Simulation summary

| formula | symmetry | system | functional | remark | result | experimental value |
|---|---|---|---|---|---|---|
| K4GaCl5 | I4/m | - | r²SCAN+rVV10 | - | hole effective mass mh* in the (001) plane 24 mₑ; m*h,∥c 0.40 mₑ | - |
| ScTeI | Pmmn, #59 | 2D form, 3L | HSE06+D3 | - | surface electron affinity (EA) 4.12 eV | - |
| MoSe₂/SnS bilayer | - | - | r²SCAN+rVV10 with HSE06 band edges | this method failed a lab check: barrier for holes | VBO (SnS − MoSe₂) 0.447 eV | - |
| RuIr₆Cu | P4/mmm, #123 | - | r²SCAN | - | worst-axis ρ0λ 9.66 ×10⁻¹⁶ Ω m² | - |
| C₁₀H₇F₂MnO₂ | P1̄, #2 | - | r²SCAN+rVV10 | - | electron effective mass at 9° from [111̄] 1.4 mₑ; electron effective mass at 13° from [11̄0] 9.9 mₑ; electron effective mass at 14° from [111] 22 mₑ | - |
| ZnScAlS4 | Imma | at 300 K | r²SCAN | - | lattice contribution to the thermal conductivity along a within one grain of size 100 nm 4.0 W m⁻¹ K⁻¹; single-grain lattice thermal conductivity κl (b axis, 100 nm grain) 3.9 W m⁻¹ K⁻¹; κL ∥ c (within one 100 nm grain) 3.6 W m⁻¹ K⁻¹ | - |
| amorphous Si-C (25 at.% C, balance Si, density 2.482 g/cm³) | - | - | r²SCAN+rVV10 | a learned potential made the glass | Young's modulus of elasticity 151.489 GPa; mean bond length 2.146 Å; ΔEf 0.256 eV per atom; hydrostatic pressure -3.788 GPa | - |
| Hf₆PdIn₂ | P6̄2m, #189 | - | r²SCAN | - | mean imaginary part of the interband dielectric function from 800 to 2500 nm 26 | - |
| Ba2AuP | Fm-3m | - | MACE-MPA-0 (machine-learned potential) | - | frequency of the lowest Γ-point optical mode (negative values denote imaginary frequencies) 59.55 cm⁻¹ | - |
| MgNi₂O₃ | Immm, #71 | - | r²SCAN+U | - | net magnetization 0.00 μB per atom | - |
| W₃VC₄ | Pmm2, #25 | - | PET-OMat-S (machine-learned potential) | - | VRH shear modulus G 236.3 GPa; VRH-averaged elastic modulus E 578.9 GPa; Hill-averaged Poisson ratio 0.225; vL (polycrystal) 7.111 km/s; polycrystalline shear wave velocity 4.236 km/s; Debye temperature (elastic) 642.6 K | - |
| hafnium(IV) sulfide | R3̄m, #166 | - | r²SCAN+rVV10 shifted to the HSE06 gap | - | static index of refraction (electronic only) 2.74; electronic contribution to the dielectric constant 7.48; RI at 589 nm 3.05; long-wavelength Δn 0.375; optical birefringence at 589 nm 0.515; direct absorption onset at α = 1 μm⁻¹ 2.83 eV | HfS2 (P-3m1): refractive index = 2.49, electronic permittivity = 6.2 (in the basal plane) |